Simulation summary

Task: estimate the r²SCAN+U result for the actinium cobalt fluoride AcCoF6 (C2/m, #12).
Answer: net magnetic moment μ 0.00 μ_B/atom

Task: estimate the r²SCAN+U result for the potassium chromium oxide KCr3O8 (C2/m, #12).
Answer: net magnetic moment μ 0.00 μ_B/atom

Q: What does r2SCAN give for K2AmP4O12 (I-4)?
A: The net magnetic moment μ is 0.37 μ_B/atom.

Q: What does r2SCAN give for AgTeO4 (Cccm, #66)?
A: The net magnetic moment μ is 0.00 μ_B/atom.

Q: What does r2SCAN give for Pd3SbO8 (R-3m, #166)?
A: The net magnetic moment μ is 0.07 μ_B/atom.

Task: estimate the r²SCAN+rVV10 result for Y2PtSe4 (P42/mnm).
Answer: net magnetic moment μ 0.00 μ_B/atom

Task: estimate the r2SCAN result for Mg2TeO5 (Cmcm).
Answer: net magnetic moment μ 0.00 μ_B/atom

Task: estimate the r2SCAN result for Fe3Rh (Fm-3m).
Answer: net magnetic moment μ 2.40 μ_B/atom
When Fe0.75Rh0.25 (alloy) is measured, the saturation moment per atom is 2.39 μB (0 K).

Q: What does r2SCAN give for the scandium magnesium carbide Sc2Mg4C (R-3m, #166) (remark: the magnetic order is undecided)?
A: The net magnetic moment μ is 0.10 μ_B/atom.

Q: What does rMS-RPBEl give for Ta3TiMn8Ga4 (Pm-3m) (remark: doubtful)?
A: The net magnetic moment μ is 0.56 μ_B/atom.

Task: estimate the r²SCAN+rVV10 result for La8GaBi5 (I-4).
Answer: net magnetic moment μ 0.26 μ_B/atom

Q: What does r2SCAN give for intermetallic La3NiAl (P42/mnm, #136)?
A: The net magnetic moment μ is 0.22 μ_B/atom.

Q: What does HISS give for intermetallic MnRu2Co3 (C2/m, #12)?
A: The net magnetic moment μ is 2.00 μ_B/atom.

Q: What does r2SCAN give for the cobalt nickel silicide CoNi5Si2 (P4/mmm, #123)?
A: The net magnetic moment μ is 0.00 μ_B/atom.

Q: What does r2SCAN give for CaMg3Si4O12 (C2, #5)?
A: The net magnetic moment μ is 0.00 μ_B/atom.

Q: What does r2SCAN give for orthorhombic perovskite YScO3?
A: The net magnetic moment μ is 0.00 μ_B/atom.

Q: What does r²SCAN+U give for the actinium copper tungsten oxide AcCu7W8O32 (C2, #5) (remark: the magnetic order is undecided)?
A: The net magnetic moment μ is 0.12 μ_B/atom.

Q: What does PBEsol give for intermetallic Fe4CoAl2 (R-3m, #166) (under an applied pressure of 2 GPa)?
A: The net magnetic moment μ is 1.06 μ_B/atom.

Task: estimate the r2SCAN result for C14 ScFe2 (P63/mmc).
Answer: net magnetic moment μ 1.14 μ_B/atom
As measured, it has a net moment of 0.773 μB/atom (at 4 K, from magnetisation isotherms, on a powder).

Q: What does r2SCAN give for the strontium copper fluoride SrCuF4 (I4/mcm, #140)?
A: The net magnetic moment μ is 0.00 μ_B/atom.

Task: estimate the HSE06 result for PbSnSe2 (R3m).
Answer: net magnetic moment μ 0.00 μ_B/atom

Task: estimate the r2SCAN result for intermetallic ZrIrAl (Pnma, #62).
Answer: net magnetic moment μ 0.00 μ_B/atom

Task: estimate the r2SCAN result for intermetallic Pt4Cu3Au12 (R3, #146).
Answer: net magnetic moment μ 0.00 μ_B/atom

Q: What does r²SCAN+U give for the nickel platinum oxide NiPt3O6 (Cmmm, #65)?
A: The net magnetic moment μ is 0.00 μ_B/atom.